Computed values

Calculations on Rb3Nb2AsSe11 (space group Cc, no. 9) with vdW-DF-cx yield a unit-cell edge length a of 14.953 Å, a b-axis length of 13.231 Å, a lattice parameter c of 9.948 Å and a unit cell parameter beta of 98.98 degrees.
Calculations on SnTeS4 (space group P-1, no. 2) with HSE06+D3 yield a unit-cell edge length a of 3.706 Å, a b-axis length of 6.484 Å, a lattice parameter c of 6.444 Å, a mass density of 4.252 g cm⁻³ and a mean NN distance of 2.579 Å.
Calculations on CaBi2 (space group Cmcm, no. 63) with DFT-PBEsol yield a unit-cell edge length a of 4.719 Å, a b-axis length of 16.823 Å and a lattice parameter c of 4.508 Å. As measured, it has a = 4.721, c = 4.619 Å (ZrSi2-type orthorhombic, 273 K, Cmcm setting, powder X-ray diffraction, on the paper's own axes).
Calculations on xenotime terbium orthophosphate with r2SCAN+D4 yield a unit-cell edge length a of 6.904 Å and a lattice parameter c of 6.035 Å. Experimentally, it has a = 6.941, c = 6.07 Å (zircon).